Calculated properties

Within rSCAN, MgSc3SnZr3 (space group Pm) is found to have a calculated band gap of 0.00 eV.

Within hybrid DFT (HSE06), claudetite I (arsenic trioxide) is found to have a calculated band gap of 5.02 eV. Experimentally, it has a band gap of 4.0 eV (monoclinic).

Within GAM, AgCd2Pt3 (space group P4/mmm) (on the lattice of Pt3AgZn2) is found to have a calculated band gap of 0.00 eV.

Ag6VCl8 (space group Fm-3m) was studied in r²SCAN+rVV10, where its calculated band gap equals 0.97 eV.

Within hybrid DFT (HSE06), CdIBr (space group R3m) is found to have a calculated band gap of 3.18 eV.

Within r²SCAN+rVV10, Ga2O3Sn (space group R-3) is found to have a calculated band gap of 1.95 eV.

AgGaAl2Sb2Te2 (space group P-4m2) was studied in hybrid DFT (HSE06), where its calculated band gap equals 1.22 eV.

Within hybrid DFT (HSE06), CaN6Zr5 (space group C2/m) is found to have a calculated band gap of 0.00 eV.

Within hybrid DFT (HSE06), hexagonal GST is found to have a calculated band gap of 0.00 eV. Measurements on it find an optical gap of 0.5 eV (hexagonal).

Within DFT (r2SCAN), GeLa2Ni (space group Pnma) is found to have a calculated band gap of 0.00 eV.

K2S2O5 (space group P21/m) (-1.5% biaxial strain in the (001) plane) was studied in SCAN0, where its calculated band gap equals 5.89 eV.

delafossite AgAlO2 (space group R-3m) (-0.75% biaxial strain in the (10-10) plane) was studied in hybrid DFT (HSE06), where its calculated band gap equals 2.91 eV. In the lab, unstrained AgAlO2 (3-layer polytype, R-3m) shows a band gap of 3.2 eV (powder, diffuse reflectance).

C13H10BF2N3 (space group Cc) was studied in hybrid DFT (HSE06), where its calculated band gap equals 2.35 eV.

Within DFT (r2SCAN), F6RbTl3 (space group P21/c) is found to have a calculated band gap of 3.42 eV.

AgAu7Sb2Sn2 (space group I4/mmm) was studied in DFT (r2SCAN), where its calculated band gap equals 0.00 eV.

PdSe3U (space group Pnma) was studied in hybrid DFT (HSE06), where its calculated band gap equals 0.52 eV.

ordered Si0.75Ge0.25TeI (space group P1) (-2.25% biaxial strain in the (010) plane) was studied in sX-LDA, where its calculated band gap equals 0.90 eV.

Within DSH, AgAt2H4Li5 (space group C222) is found to have a calculated band gap of 3.49 eV.

Mn2NiP2V (space group Pmc21) was studied in DFT (r2SCAN), where its calculated band gap equals 0.00 eV.

Within hybrid DFT (HSE06), Au2SbSr2 (space group Immm) is found to have a calculated band gap of 0.00 eV.

BaCuO6Se (space group P312) was studied in LDA+U, where its calculated band gap equals 0.00 eV.

Within DFT (PBEsol), B4Nb3 (space group Immm) (+0.8% biaxial strain in the (010) plane) is found to have a calculated band gap of 0.00 eV. Measurements on unstrained B4Nb3 (Immm) find a band gap of 0 eV (metallic, no gap).

ordered PbSe0.5Te0.5 (space group Pmm2) (+2.4% uniaxial strain along [010]) was studied in DFT (r2SCAN), where its calculated band gap equals 0.69 eV. When unstrained PbSe0.5Te0.5 (alloy, Fm-3m) is measured, the band gap is 0.3 eV (300 K, optical gap).

C3TaZr2 (space group P4/nmm) was studied in DFT (r2SCAN), where its calculated band gap equals 0.00 eV.